Simulation summary

1. Ba₂HfPtO₆ in Fm3̄m, no. 225: DFT (LDA) (remark: without LO-TO splitting) maximum zone-center phonon frequency (no LO-TO splitting) 817 cm^-1
2. MgNbVO₂F₈ in Cm, no. 8, uniaxial strain ∥ [100]: +2.4%: HSE06+D3(BJ) (remark: without LO-TO splitting) maximum zone-center phonon frequency (no LO-TO splitting) 1177 cm^-1
3. Sb₂AsSe₂ in C2/m, no. 12: r²SCAN+rVV10 (remark: without LO-TO splitting) maximum zone-center phonon frequency (no LO-TO splitting) 251 cm^-1
4. Ba₂LaNbO₆ in C2/m, no. 12, uniaxial strain ∥ [010]: -1%: r²SCAN+D3(BJ) (remark: without LO-TO splitting) maximum zone-center phonon frequency (no LO-TO splitting) 774 cm^-1
5. Ta₃TiV₂C₆ in P3m1, no. 156: DFT-PBEsol (remark: without LO-TO splitting) maximum zone-center phonon frequency (no LO-TO splitting) 711 cm^-1
6. RbInBiH in P3m1, no. 156: SG4 (remark: without LO-TO splitting) maximum zone-center phonon frequency (no LO-TO splitting) 1362 cm^-1
7. zircon-type YVO₄, (001) in-plane biaxial strain of -3%: DFT-r2SCAN (remark: without LO-TO splitting) maximum zone-center phonon frequency (no LO-TO splitting) 954 cm^-1 [experiment: unstrained YVO4 (I41/amd): highest zone-centre phonon 891.1 cm⁻¹ (Raman)]
8. ScTiN in Pnma, no. 62: PET-OMat-S (machine-learned potential) (remark: without LO-TO splitting) maximum zone-center phonon frequency (no LO-TO splitting) 567 cm^-1